{"compound": "SnCaF6", "space_group": "R-3", "method": "a hybrid's calculation of manganese's light (HSE06 ΔSCF on r2SCAN+U's structure, scaled to measurement)", "energy of Mn²⁺'s emission [eV]": 2.33}
{"compound": "Mg3Sr3Te2O12", "space_group": "Ia-3d", "method": "a hybrid's calculation of manganese's light (HSE06 ΔSCF on r2SCAN+U's structure, scaled to measurement)", "energy of Mn²⁺'s emission [eV]": 2.32}
{"compound": "orthorhombic calcium metagermanate perovskite", "system": "ion: Mn2+, site: Ca", "method": "a hybrid's calculation of manganese's light (HSE06 ΔSCF on r2SCAN+U's structure, scaled to measurement)", "energy of Mn²⁺'s emission [eV]": 2.14}
{"compound": "MgZnPN3", "space_group": "Cc", "system": "ion: Mn2+, site: Zn", "method": "a hybrid's calculation of manganese's light (HSE06 ΔSCF on r2SCAN+U's structure, scaled to measurement)", "energy of Mn²⁺'s emission [eV]": 1.66}